Calculations on SrGaGeH [P3m1] with HSE06@PBE yield a calculated E_g^dir of 1.200 eV. Calculations on Pb2MgSe2Te [I4/mmm] with DFT-PBEsol yield a calculated E_g^dir of 0.934 eV. With GW (G0W0@PBEsol), we obtain for rock salt PbSe [Fm-3m] a calculated E_g^dir of 0.718 eV. In experiments on it, the smallest direct gap is 0.29 eV (rocksalt, 300 K). Calculations on chalcopyrite LiGaTe2 [I-42d] with PBE0 yield a calculated E_g^dir of 3.241 eV. Measurements on it find a band gap of 2.31 eV (chalcopyrite). Calculations on ordered Ge0.25Si0.75O2 [C2/m] with DFT-PBE yield a calculated E_g^dir of 3.548 eV. Calculations on 3C-SiC [F-43m] with WC yield a calculated E_g^dir of 4.475 eV. Measurements on SiC (F-43m) find a smallest direct gap of 6.0 eV (cubic, 300 K). With BLYP, we obtain for In2GaN3 [P-3m1] (on the lattice of Sc2GaN3) a calculated E_g^dir of 0.950 eV. With HSE06@PBE, we obtain for GaAlO3 [R3m] (-1% biaxial strain in the (0001) plane) a calculated E_g^dir of 3.735 eV. In experiments on GaAlO3 (alloy, R-3c), the band gap is 6.45 eV (film, XPS energy-loss onset).